Calculated properties

With GGA-PBEsol, we obtain for tungsten phosphide (WP) (I4_1md) a density of states within about 0.2 eV of the Fermi level of 0.527 states/eV per atom and a mean Fermi velocity of 4.821 10⁵ m/s.
Calculations on CHgTh3 (Pm-3m) with GGA-PBEsol yield a formation energy of -0.25 eV/atom.
Calculations on GeI2Tm2 (R-3m) with HSE (remark: 4f levels left out) yield a calculated least direct gap of 0.97 eV.
With r²SCAN, we obtain for AsCeN (P4/nmm) a density of 6.46 g/cm³, a cohesive energy of 5.19 eV/atom and a states at Fermi level of 0.246 per eV per atom.
Calculations on α-calcium (+2% (111) biaxial strain, out-of-plane dimension fixed) with r²SCAN (remark: doubtful) yield a Drude plasma energy (in the basal plane) of 4.685 eV.
Measurements on Li2O (Fm-3m) find a density of 2.013 g/cm³ (given as specific gravity). With r2SCANh, we obtain for Li2O (P2/m) a calculated least direct gap of 4.37 eV and a density of 2.01 g/cm³.
As measured, Na2Se (Fm-3m) at ambient pressure has a volume of 26.31 Å³/atom (diffraction). With vdW-DF, we obtain for antifluorite sodium selenide (under an applied pressure of 1 GPa) a volume of 26.8 Å³/atom.
Calculations on Na4Co3FeO8 (R-3m) with r2SCAN+U (remark: the magnetic order is undecided) yield a largest atomic moment of 0.94 μB, a magnetisation of 0.08 T and a lead of parallel spins over the best other order of 0.0 meV per magnetic atom.
With r²SCAN, we obtain for Ti3N2 (R-3c) a density of 5.12 g/cm³, a cohesive energy of 6.35 eV/atom and a states at Fermi level of 0.39 per eV per atom.
Calculations on Rb3TlLa2O4 (R-3m) (no spin) with r²SCAN yield a bulk modulus of 48 GPa.
With r²SCAN, we obtain for BGeSc (Cmcm) a volume of 14.3 Å³/atom.
Experiment gives unstrained BeSe (zincblende, F-43m) a bulk modulus of 92 GPa. Calculations on zinc-blende beryllium selenide (F-43m) (under biaxial strain of -1.5% in the (001) plane) with GGA-PBEsol yield a bulk modulus of 86 GPa.
Calculations on Al3O6Y (C2/m) (+1.5% (001) biaxial strain, out-of-plane dimension fixed) with GGA-PBE yield a calculated smallest direct gap of 4.217 eV.
In experiments on MgI2 (P-3m1), the cohesive energy is 174.3 kcal/mol (298 K). In experiments on MgI2 (hexagonal, P-3m1), the density is 4.43 g/cm³. With r2SCAN+rVV10, we obtain for magnesium iodide (MgI2) (Pnnm) a density of 4.56 g/cm³, an energy above competing phases of 63 meV/atom and a cohesive energy of 2.73 eV/atom.
Calculations on ordered Ba0.5Ca0.5TeS3 (R3) with HSE yield a calculated band gap of 1.98 eV.
With r2SCAN+rVV10, we obtain for CuSi2P3 (Cmc21) a volume of 17.7 Å³/atom.
In the lab, Rb2ZrCl6 (Fm-3m) shows a volume of 29.29 Å³/atom (diffraction). Calculations on K2PtCl6-type rubidium hexachlorozirconate with PET-OMAD-S (machine-learned potential) yield a volume of 28.7 Å³/atom.
With GGA-PBEsol, we obtain for AgCo (P3m1) (ferromagnetic (11-20) sheets with alternating magnetization) a volume of 13.6 Å³/atom.
Calculations on C4OsSc4 (Pmmm) with r²SCAN yield a largest atomic moment of 0.16 μB, a magnetisation of 0.10 T, a size of the spin polarisation at Fermi level of 17 % and a lead of parallel spins over the best other order of 18 meV per magnetic atom.
Calculations on β-potassium silanide with GGA-PBE yield a density of 1.41 g/cm³, an energy above competing phases of 23 meV/atom and a cohesive energy of 2.58 eV/atom.
With r2SCAN, for the best-conducting or the mean polarisation, we obtain for SrNbO3 (Pnma) an energy of the lowest plasmon for the best-conducting or the mean polarisation of 2.22 eV.
Calculations on ordered Hg0.5Zn0.5Se (R3m) with GGA-PBEsol yield a volume of 25.6 Å³/atom.
With derived from G0W0@HSE06, we obtain for Ba3K2S6 (Pmm2) (start: HSE06) a widening of HSE06's gap by G0W0 of 1.02 eV.
Calculations on Cu2O8PbPd4 (I4/mmm) with r²SCAN yield a magnetic moment of 0.00 μB/atom.